Computed values

Within r2SCAN, PdAg [C2/m] is found to have a shear modulus of 46.5 GPa, a Young's modulus of 126 GPa, a Poisson ratio of 0.35, a density of 11.1 g/cm³, a hydrostatic bulk modulus of 140 GPa and a universal anisotropy index of 1.1.

Within r2SCAN, the hafnium nitride Hf5N4 [P-3m1] is found to have an elongation of the equilibrium shape of 1.07, a flatness of the equilibrium shape of 1, a share of the equilibrium shape on its main form of face of 96.3 %, a mean surface energy of the equilibrium shape of 1.73 J/m², a formation energy of a 5 nm particle of -1.521 eV per atom and a sphericity of the equilibrium shape of 0.82.

NH4ScAs2O7 [P2_1/c] was studied in r2SCAN, where its volume equals 11.9 Å³ per atom. Measurements on NH4ScAs2O7 (P21/c) find a volume of 11.69 Å³/atom (293 K, diffraction).

Within HSE06, the cesium iron chloride Cs3Fe2Cl8 [C2/m] is found to have a sizes of the largest moments within atomic spheres (Fe) of 3.75 μB.